Computed values

When Nb3Rh2As2 (Pbam) is calculated with r2SCAN+rVV10, the cell volume per atom is 16.0 Å^3/atom.
When NiAl2GeO6 (R3) is calculated with PBE0, the cell volume per atom is 9.0 Å^3/atom.
When CoPt4Zn (P4/mmm) is calculated with DFT (PBEsol), the cell volume per atom is 14.0 Å^3/atom.
When ZrNi8Zn3 (P3m1) is calculated with r2SCAN meta-GGA, the cell volume per atom is 12.2 Å^3/atom.
We ran DFT-LDA on Ta3Sb (Pm-3m) and found that its cell volume per atom is 17.8 Å^3/atom. In the lab, Ta3Sb (Pm-3n) shows a volume of 18.24 Å³/atom (diffraction).
We ran r2SCAN meta-GGA on ordered Hf0.5Zr0.5Mo2 (F-43m) and found that its cell volume per atom is 18.1 Å^3/atom.
We ran LC-ωPBE on Li2SiSe3 (Cc) and found that its cell volume per atom is 22.3 Å^3/atom.
We ran SevenNet-0 (machine-learned potential) on V3WTi2C6 (C2/m) and found that its cell volume per atom is 9.7 Å^3/atom.
We ran PET-OMAD-S (machine-learned potential) on AgZnTe2 (Aem2) and found that its cell volume per atom is 29.0 Å^3/atom.
We ran r2SCAN meta-GGA on Gd2Co17 (R-3m) and found that its cell volume per atom is 12.6 Å^3/atom. As measured, it has a volume of 13.01 Å³/atom (diffraction).
We ran r2SCAN+rVV10 on HfIrSi2 (Pmn2_1) and found that its cell volume per atom is 15.0 Å^3/atom.
We ran PBEsol+D3(BJ) on In3NAs2 (I-4m2) and found that its cell volume per atom is 22.5 Å^3/atom.
We ran r2SCAN meta-GGA on GaIn4N5 (Imm2) and found that its cell volume per atom is 14.7 Å^3/atom.
We ran r2SCAN+rVV10 on Sr2CaIn2Bi4 (C2/m) and found that its cell volume per atom is 32.9 Å^3/atom.
When Rh4TiAl5 (P4/mmm) is calculated with DFT (PBEsol), the cell volume per atom is 13.7 Å^3/atom.
We ran r2SCAN meta-GGA on KAl2SbO6 (P2/m) and found that its cell volume per atom is 13.4 Å^3/atom.
When Sc7In3 (Immm) is calculated with r2SCAN meta-GGA, the cell volume per atom is 23.2 Å^3/atom.
When Ba2AlSnTe5 (Cmc21) is calculated with r2SCAN+rVV10, the cell volume per atom is 35.2 Å^3/atom.
We ran r2SCAN meta-GGA on NiCr2S4 (C2/m) and found that its cell volume per atom is 16.1 Å^3/atom.
We ran r2SCAN+U on Ba3Fe2TiO9 (P6_3mc) and found that its cell volume per atom is 13.1 Å^3/atom.
We ran SevenNet-0 (machine-learned potential) on BaAg2IrF8 (P2/m) (+1.5% biaxial strain in the (100) plane) and found that its cell volume per atom is 17.3 Å^3/atom.
When NaAuHPS4 (P1) is calculated with SevenNet-l3i5 (machine-learned potential), the cell volume per atom is 25.4 Å^3/atom.
When InSbTe3 (P2_1/m) is calculated with r2SCAN+rVV10, the cell volume per atom is 32.2 Å^3/atom.
When BaInGaF6 (P3m1) is calculated with r2SCAN meta-GGA, the cell volume per atom is 14.9 Å^3/atom.